Calculated properties

ErCoAl (Amm2) was studied in r²SCAN+Gutzwiller (remark: 4f moments left out), where its Gutzwiller mass enhancement m*/m equals 1.11 and its Gutzwiller rms local moment √⟨m_z²⟩ at the most magnetic site equals 1.37 μ_B. Within HSE06, the Ta-Mn-Rh compound Ta3MnRh4 (I4/mmm) is found to have a volume of 15.3 Å3/atom. Within r2SCAN, CsNa2Au3Sb2 (cesium sodium gold antimonide) (R-3m) is found to have a calculated E_g (direct) of 0.599 eV. RbMnFeCl5 (rubidium manganese iron chloride) (C2/c) was studied in r²SCAN+U+rVV10, where its maximum integrated spin magnetization within an atomic sphere equals 4.43 μ_B and its energy by which the best altermagnetic configuration is favored over the best non-altermagnetic one equals -6.0 meV per magnetic atom. Ca6Sn2Ge (calcium tin germanide) (P-62m) (absolute temperature 600 K) was studied in r2SCAN, where its κ_L,a equals 0.72 W m-1 K-1, its κ_lat (b axis) equals 0.72 W m-1 K-1 and its κ_lat (c axis) equals 0.79 W m-1 K-1. Within r²SCAN+rVV10, C5H9N2O8Yb (C2221) is found to have a N 2p PDOS per atom integrated over occupied states of 4.1, a centroid of the occupied N 2p PDOS (E_VBM = 0) of -5.49 eV, a H 1s PDOS per atom integrated over occupied states of 0.7, a centroid of the occupied H 1s PDOS (E_VBM = 0) of -6.22 eV, an Yb 5d PDOS per atom integrated over occupied states of 1.2 and a centroid of the occupied Yb 5d PDOS (E_VBM = 0) of -4.55 eV. Cu6InO8 (copper indium oxide) (Fm-3m) was studied in r2SCAN, where its electric field gradient (EFG) V_zz at copper nuclei equals -0.76 ×10²¹ V/m², its EFG asymmetry parameter η at the Cu site equals 0.36, its magnitude of C_Q(Cu) equals 4.06 MHz, its highest pure quadrupole resonance frequency of copper equals 2.07 MHz, its electric field gradient (EFG) V_zz at indium nuclei equals -1.44 ×10²¹ V/m² and its EFG asymmetry parameter η at the In site equals 0.01. the Sc-Nb-Pd compound Sc3NbPd12 (P4/mmm) was studied in r2SCAN, where its D(E) averaged from about 0.4 eV below to about 0.4 eV above E_F equals 0.387 states/eV per atom. C4H10CoKN2O7 (P2/c) was studied in HSE06, where its calculated E_g equals 5.22 eV. Sn2P2S6 (Pc) was studied in r2SCAN, where its energy above the convex hull equals 0.0 meV per atom, its cohesive energy (E_coh) equals 3.52 eV per atom, its ρ_calc equals 3.31 g/cc and its DFT+SOC formation energy equals -0.410 eV per atom. Experiment gives Sn2P2S6 (Pc) a density of 3.54 g/cm³ (298 K). Within r2SCAN, the (112) surface of Fe2MnAl (I4mm) (ending in Fe2MnAl over Fe2MnAl) is found to have a perpendicular relaxation of the outermost manganese atoms away from the slab's central plane of 0.12 Å, a perpendicular relaxation of the outermost aluminum atoms away from the slab's central plane of 0.15 Å and a perpendicular relaxation of the outermost iron atoms away from the slab's central plane of -0.11 Å. Within r2SCAN, ordered YAs0.8P0.2 (I4/m) is found to have a formation enthalpy of -1.82 eV per atom. CaCrCoC2 (calcium chromium cobalt carbide) (I-4m2) (parallel spin alignment) was studied in TM (remark: doubtful), where its magnetization M equals 0.18 μB per atom. HfIrSn (P-62m) was studied in r2SCAN, where its ρ_calc equals 14.28 g/cc, its energy relative to the most stable decomposition products equals 43 meV per atom, its cohesive energy (E_coh) equals 6.33 eV per atom and its DOS at the Fermi level equals 0.17 per eV per atom. Within vdW-DF-cx, a neutral missing hafnium atom (v_Hf) in Hf3Zr3TaN8 (hafnium zirconium tantalum nitride) (R-3m) (30 atoms/cell) is found to have a D(E) averaged from about 0.4 eV below to about 0.4 eV above E_F of 0.218 states/eV per atom. Within r2SCAN, CdThTeO6 (P-31c) is found to have a volume of 14.1 Å3/atom. Within r2SCAN, the Y-Au-Ga compound YAuGa3 (I4mm) is found to have a spectral extent of optical hyperbolicity of 0.10 eV and a mean ε2 over 800–2500 nm (interband only, no Drude term) of 35. ordered Cd0.25Hg0.75Te (I-42m) was studied in optB88-vdW, where its volume equals 36.4 Å3/atom. SrMoF6 (strontium molybdenum fluoride) (P312) (+1.6% equibiaxial strain in (11-20)) was studied in HSE06, where its maximum local spin moment equals 1.275 μ_B. Ba2PtCuSb2 (barium platinum copper antimonide) (P-6m2) was studied in PBEsol, where its lowest zone-center optical phonon frequency (negative if imaginary) equals 38.85 cm⁻¹, its phonon-limited electrical resistivity ρ_c at room temperature equals 3923 micro-ohm cm and its electron MFP at room temperature equals 7.609 nm. Within HSE06, holes trapped by the film itself in amorphous Al2SiO5 (averaged over sites) (remark: this method failed its lab check; a learned potential made the glass; HSE06 spreads holes too much in silica) is found to have a charge-state transition level (2+/+) referenced to the VBM of 0.20 eV, a charge-state transition level (2+/+) under the CBM of 5.53 eV, a charge-state transition level (+/0) referenced to the VBM of 0.53 eV, a donor ionization energy (+/0) of 5.20 eV, a charge-state transition level (2+/0) referenced to the VBM of 0.37 eV and a charge-state transition level (2+/0) under the CBM of 5.37 eV. Y2IrO6 (yttrium iridium oxide) (P21/c) (absolute temperature 300 K) was studied in r2SCAN, where its median v_g of heat-carrying phonons along the direction of lowest κ equals 1.4 km s⁻¹ and its median relaxation time τ of the heat carriers in the most thermally resistive direction equals 9.5 ps. C11H12AgBrN2 (P-1) was studied in r²SCAN+rVV10, where its bulk modulus divided by modulus of rigidity equals 2.19, its longitudinal sound velocity equals 3.18 km s⁻¹, its transverse speed of sound equals 1.70 km s⁻¹, its v_m equals 1.89 km s⁻¹, its Debye temperature equals 261 K and its minimum lattice thermal conductivity equals 0.79 W m-1 K-1. Within r2SCAN, the V-Ni-Rh compound V2NiRh3 (Cmmm) is found to have an optical reflectivity R at 450 nm of 69 %, an optical reflectivity R at 550 nm of 70 %, an optical reflectivity R at 633 nm of 70 % and an optical reflectivity R at 650 nm of 69 %. Within r²SCAN+rVV10, CdIn2SiAs4 (I-42m) is found to have an rms vibrational amplitude of cadmium along a single axis at T = 298 K of 0.126 Å, an rms vibrational amplitude of indium along a single axis at T = 298 K of 0.110 Å, an rms vibrational amplitude of silicon along a single axis at T = 298 K of 0.092 Å and an rms vibrational amplitude of arsenic along a single axis at T = 298 K of 0.100 Å. TiV3O8 (titanium vanadium oxide) (Cc) was studied in HSE06, where its calculated direct band gap equals 2.31 eV. Within HSE06, Na4FeI6F (F-43m) is found to have a calculated direct band gap of 1.86 eV and a calculated band gap in the presence of spin-orbit coupling of 1.67 eV. Within r²SCAN+rVV10, CuIn3P2Te2 (P-4m2) (absolute temperature 600 K) is found to have a κ_L,a of 5.2 W m-1 K-1, a κ_lat (b axis) of 5.2 W m-1 K-1 and a κ_lat (c axis) of 3.3 W m-1 K-1. Within r²SCAN with HSE06 band edges, a missing tellurium atom (v_Te) in RuTe2 (ruthenium telluride) (Pa-3) is found to have a free-to-bound emission linewidth at room temperature (hole capture in charge state +1) of 0.23 eV. Within r²SCAN+rVV10, La6Sn2AsSe3 (C2/m) is found to have an average QTAIM atomic volume of La of 24.2 Å3, an average QTAIM atomic volume of Sn of 42.4 Å3, an average QTAIM atomic volume of As of 36.5 Å3 and an average QTAIM atomic volume of Se of 35.2 Å3. the La-Ni-Sn compound LaNi4Sn6 (Fmm2) was studied in r2SCAN, where its unscreened free-carrier plasma energy ħω_p equals 3.28 eV, its minimum unscreened plasma energy over polarizations equals 3.02 eV, its lowest-energy plasmon equals 14.15 eV, its solar absorptance of an opaque sample equals 41 %, its luminous transmittance T_lum for a 10 nm thin film equals 22 % and its spectral extent of optical hyperbolicity equals 0.00 eV. cubic V3Si (-1% [110] uniaxial strain) was studied in r2SCAN, where its volume equals 12.8 Å3/atom. Experimentally, unstrained V3Si (Pm-3n) has a volume of 13.03 Å³/atom (diffraction).